Computed values

We ran r2SCAN+rVV10 on C14H8CuN8 in Cc and found that its electron density of states mass is 15 m_e, its effective density of conduction states at 300 K is 1.5e+21 per cm³, its distance to the next conduction band of its spin is 0.00 eV, its distance to the conduction bottom of the other spin is 0.95 eV, its hole mass is 7.9 m_e and its hole density of states mass is 5.2 m_e. We ran DFT (PBEsol) on orthorhombic Sr2Rh5B4 in Cmmm, orthorhombic and found that its volume is 14.0 Å³/atom. When Sr2Rh5B4 (Fmmm) is measured, the volume is 14.64 Å³/atom (diffraction). We ran r2SCAN+rVV10 with HSE06 band edges on actinium-site strontium in hexagonal AcCl3 in P63/m, hexagonal (under the most favorable growth conditions for the defect) (remark: further charges may be stable) and found that its formation energy with Fermi level at valence band top (charge +1) is 1.75 eV, its formation energy with Fermi level at valence band top (charge 0) is 1.50 eV and its formation energy with Fermi level at valence band top (charge -1) is 2.91 eV. We ran HSE06 hybrid DFT on a (010) slab of monoclinic Rb2HOBr in P21/m, monoclinic (4.4 Å thick) and found that its surface energy is 0.18 J/m2. When p-type transport in monoclinic Bi2Te2O7 in C2/m, monoclinic is calculated with r2SCAN+SOC, the highest power factor over relaxation time (300 K) is 14 ×10¹⁰ W/(m K² s), the highest power factor over relaxation time (600 K) is 23 ×10¹⁰ W/(m K² s) and the highest power factor over relaxation time (900 K) is 27 ×10¹⁰ W/(m K² s). When triclinic BaPtS6 in P-1, triclinic is calculated with r2SCAN+rVV10, the computed band gap is 1.58 eV. When NiMnO2 in Pnnm is calculated with r2SCAN+U, the largest altermagnetic splitting is 0.28 eV, the mean altermagnetic splitting is 0.066 eV and the lead of the best altermagnetic order over the best other is 6.0 meV per magnetic atom. We ran DD-r2SCANH on rhombohedral K4HgSb2 in R-3m, rhombohedral and found that its computed band gap is 1.94 eV. When monoclinic C6H6O2S in P21/c, monoclinic is calculated with r2SCAN+rVV10, the bulk over shear modulus is 2.12, the longitudinal sound speed is 3.81 km/s, the transverse sound speed is 2.05 km/s, the mean sound speed is 2.29 km/s, the Debye temperature is 316 K and the minimum lattice thermal conductivity is 0.95 W/(m K). When PbB2O3F2 in P31m (at 600 K) is calculated with r2SCAN meta-GGA, the lattice thermal conductivity (a) is 5.8 W/(m K), the lattice thermal conductivity (b) is 5.8 W/(m K) and the lattice thermal conductivity (c) is 2.0 W/(m K). We ran r2SCAN+U on monoclinic SrMoF7 in P21, monoclinic and found that its formation energy is -3.22 eV/atom. We ran r2SCAN shifted to the HSE06 gap on orthorhombic Th(SO4)(OH)2 in Pnma, orthorhombic and found that its refractive index at 589 nm (along a) is 1.67, its refractive index at 589 nm (along b) is 1.67 and its refractive index at 589 nm (along c) is 1.65. When triclinic ZrTi2O6 in P1, triclinic is calculated with r2SCAN meta-GGA, the elastic constant (C45) is -2.1 GPa, the elastic constant (C46) is 14.4 GPa and the elastic constant (C56) is 5.1 GPa. When orthorhombic BaMg2O3 in Immm, orthorhombic (under 2 GPa pressure) is calculated with PET-OMAD-S (machine-learned potential), the volume is 13.0 Å³/atom. We ran r2SCAN meta-GGA on trigonal TaOs3Be8 in P3m1, trigonal and found that its unscreened plasma energy of free electrons is 3.52 eV, its least unscreened plasma energy over polarisations is 2.59 eV, its lowest plasmon is 22.61 eV, its sunlight absorbed by an opaque piece is 43 %, its daylight through a 10 nm film is 19 % and its width of hyperbolic range is 0.00 eV. We ran r2SCAN+rVV10 on rhombohedral BaSrNiRh in R3m, rhombohedral and found that its bulk modulus is 25 GPa. We ran r2SCAN with HSE06 band edges on a silicon self-interstitial in chalcopyrite BeSiN2 (under the most favorable growth conditions for the defect) and found that its formation energy with Fermi level at valence band top (charge +1) is 6.35 eV and its formation energy with Fermi level at valence band top (charge 0) is 10.69 eV. We ran r2SCAN meta-GGA on a single nickel impurity atom in hexagonal Hf5Al3N in P63/mcm, hexagonal (remark: it replaces Hf) and found that its heat of solution at saturation is 1.05 eV and its change of volume is -12.5 Å³ per solute atom. We ran r2SCAN+rVV10 on monoclinic C28H18Br4CuF2N2O2 in C2, monoclinic and found that its volume is 11.2 Å³/atom. We ran r2SCAN meta-GGA on the (01-12) surface of Mo6SbS8 in R-3 (ending in S over half a plane of S and Mo) and found that its outer atoms move out from slab middle (S) is 0.11 Å. When p-type transport in orthorhombic Cu2CdSnSe2S2 in Fmm2, orthorhombic is calculated with r2SCAN+SOC (remark: The undoped crystal's own electrons and holes change the coefficient by 10 μV/K or more up to 10¹⁸ per cm³ at 300 K, up to 10¹⁹ at 600 K and up to 10²⁰ at 900 K, and the second set's often at heavier doping and lower temperature too. Those values, of which some even have their sign reversed, hang on the gap, and on giving electrons and holes the same relaxation time. r2SCAN usually makes a gap too narrow. HSE06 gives these bands a gap of 0.82 eV), the highest power factor over relaxation time (300 K) is 15 ×10¹⁰ W/(m K² s), the highest power factor over relaxation time (600 K) is 42 ×10¹⁰ W/(m K² s) and the highest power factor over relaxation time (900 K) is 66 ×10¹⁰ W/(m K² s). When a Cr3C2(001) contact on hexagonal CdSe(10-10) is calculated with r2SCAN+rVV10 with HSE06 band edges (remark: this method failed a lab check: a barrier's change between two metals on one substrate), the electron barrier is 0.0509 eV and the hole barrier is 1.41 eV. We ran r2SCAN meta-GGA on SrNiIn6 in P4/mmm and found that its formation energy is -0.30 eV/atom. We ran r2SCAN meta-GGA on Ba3Tm2O5Cl2 in I4/mmm and found that its bulk over shear modulus is 1.94, its longitudinal sound speed is 4.44 km/s, its transverse sound speed is 2.45 km/s, its mean sound speed is 2.73 km/s, its Debye temperature is 301 K and its minimum lattice thermal conductivity is 0.71 W/(m K).